DFT results

With r2SCAN meta-GGA, we obtain for NbPd4 (I4/m) (-1% biaxial strain in the (001) plane) (remark: without LO-TO splitting) an ω_max(Γ) of 201 cm-1. With r2SCAN meta-GGA, we obtain for HgIn4As4S (R3m, no. 160) (using the HgIn4P4S cell parameters) (remark: without LO-TO splitting) an ω_max(Γ) of 342 cm-1. With PBEsol+D3, we obtain for Cs3SeO4H (P-43m, no. 215) (remark: without LO-TO splitting) an ω_max(Γ) of 735 cm-1. With PET-OMat-S (machine-learned potential), we obtain for PbSn (R-3m, no. 166) (remark: without LO-TO splitting) an ω_max(Γ) of 155 cm-1. Calculations on Cd3TiRh4 (P4/mmm, no. 123) with PET-OMat-S (machine-learned potential) (remark: without LO-TO splitting) yield an ω_max(Γ) of 228 cm-1. Calculations on NaCoF6 (R-3, no. 148) with GGA-PBEsol (remark: without LO-TO splitting) yield an ω_max(Γ) of 662 cm-1. With PET-OMat-S (machine-learned potential), we obtain for hexagonal Gd2O3 (P-3m1, no. 164) (-1.2% (10-10) biaxial strain) (remark: without LO-TO splitting) an ω_max(Γ) of 465 cm-1. When unstrained Gd2O3 (Ia-3) is measured, the highest zone-centre phonon is 569 cm⁻¹ (powder, Raman). Calculations on BaZrO3 (Imma, no. 74) with r2SCAN meta-GGA (remark: without LO-TO splitting) yield an ω_max(Γ) of 799 cm-1. Measurements on BaZrO3 (cubic perovskite, Pm-3m) find a highest zone-centre phonon of 520 cm⁻¹ (ceramic, IR spectroscopy). Calculations on Ca2NBr (R-3m, no. 166) with r2SCAN meta-GGA (remark: without LO-TO splitting) yield an ω_max(Γ) of 418 cm-1. Calculations on AgFe2GaTe4 (I-42m, no. 121) with r²SCAN+rVV10 (remark: without LO-TO splitting) yield an ω_max(Γ) of 213 cm-1. With r2SCAN meta-GGA, we obtain for La3AuS6 (P-1, no. 2) (-2.4% (001) biaxial strain) (remark: without LO-TO splitting) an ω_max(Γ) of 354 cm-1. Calculations on V3Hg (Pm-3n, no. 223) with SevenNet-0 (machine-learned potential) (remark: without LO-TO splitting) yield an ω_max(Γ) of 188 cm-1.